Mn2Pt3Ni5 (P4/mmm) was studied in PBEsol+DMFT, where its theoretical band gap equals 0.00 eV. cubic Tl3PoF (#221) was studied in DFT-HSE06 (remark: doubtful: so small a gap may close between the k-points), where its theoretical band gap equals 0.06 eV. Within DFT-r2SCAN, rhombohedral LaNiCu2(11-20) surface (#160) (8.2 Å film) is found to have a theoretical band gap of 0.00 eV. monoclinic Zn4MnTe5 (#8) was studied in DFT-HSE06, where its theoretical band gap equals 2.49 eV. Within DFT-r2SCAN, Ta3VO8 (Cm) is found to have a theoretical band gap of 0.00 eV. double perovskite Ba2CaTeO6 was studied in DFT-r2SCAN, where its theoretical band gap equals 4.17 eV. As measured, Sr2CaWO6 (double perovskite, P21/c) has a band gap of 3.51 eV (powder, optical gap quoted from earlier work). orthorhombic Sr2CaWO6 (#59) was studied in DFT-r2SCAN, where its theoretical band gap equals 3.31 eV. Within HISS, rhombohedral Cu2SnSb (#160) (on the lattice of Au2SnSb) is found to have a theoretical band gap of 0.00 eV.